First-principles data

Q: What does DFT (r2SCAN) give for TiNb3 in No. 123?
A: The lowest q = 0 optical phonon frequency ν_opt (minus sign if imaginary) is 99.10 1/cm, the directionally averaged linear coefficient of thermal expansion (CTE) at 300 K is 8.708 ppm/°C, the macroscopic Grüneisen parameter at 300 K is 1.772, the Cp at 300 K is 101.40 J/(mol K) and the S(298.15 K) is 149.72 J/(mol K).

Q: What does PET-OMAD-S (machine-learned potential) give for MgSiO3 (magnesium metasilicate) in No. 12?
A: The lowest q = 0 optical phonon frequency ν_opt (minus sign if imaginary) is 152.8 1/cm, the directionally averaged linear coefficient of thermal expansion (CTE) at 300 K is 10.48 ppm/°C, the macroscopic Grüneisen parameter at 300 K is 1.383, the Cp at 300 K is 82.95 J/(mol K) and the S(298.15 K) is 66.10 J/(mol K).
When MgSiO3 (Pbca) is measured, the Grüneisen parameter is 1.05 (single crystal, 295 K). When MgSiO3 (enstatite, Pbca) is measured, the heat capacity is 81.38 J/(mol K) (298 K) and the standard entropy is 66.3 J/(mol K) (298.15 K). When MgSiO3 (phase not stated) is measured, the linear thermal expansion coefficient is 12 10⁻⁶/K.